Calculated properties

formula, space group, system, method, volume [Å³ per atom], lab value
ZrPdAuTl, #216, -, r2SCAN meta-GGA, 19.1, -
Ca3SiO, #74, +2% [100] uniaxial strain, DFT (PBEsol), 20.6, unstrained Ca3SiO (Pnma): volume = 20.98 Å³/atom (diffraction)
BClBrI, #11, -, HSE06+D3, 36.6, -
Pb2SnSTe2, P3m1, -, r2SCAN meta-GGA, 31.3, -
Ca6MgCd3In2, I4mm, -, HSE03, 29.2, -
Sr2SnS3Se, #40, -, DFT (PBEsol), 27.1, -
Mn2PtGe, #123, -, r2SCAN meta-GGA, 14.8, -
Hg2(HF2)F4, #12, -, r2SCAN meta-GGA, 16.4, -
SrCa2Ga4, Immm, +1.2% biaxial strain in the (001) plane, r2SCAN meta-GGA, 26.6, -
Cs6Bi4O9, #2, -, r2SCAN meta-GGA, 25.7, volume = 24.97 Å³/atom (diffraction)
Y2GaC, R-3m, -, HSE06 hybrid DFT, 21.5, -
RbLuPo2, #166, -, HSE06 hybrid DFT, 39.2, -
Ba3InO, Pm-3m, -, PET-OMAD-S (machine-learned potential), 32.2, -
Ti8RuCu2Te, #2, -, HSE06+D3, 15.0, -
Na2AlF5, Immm, -, DFT (PBEsol), 12.3, -
LiAuSb, #194, -, DFT (PBEsol), 19.6, -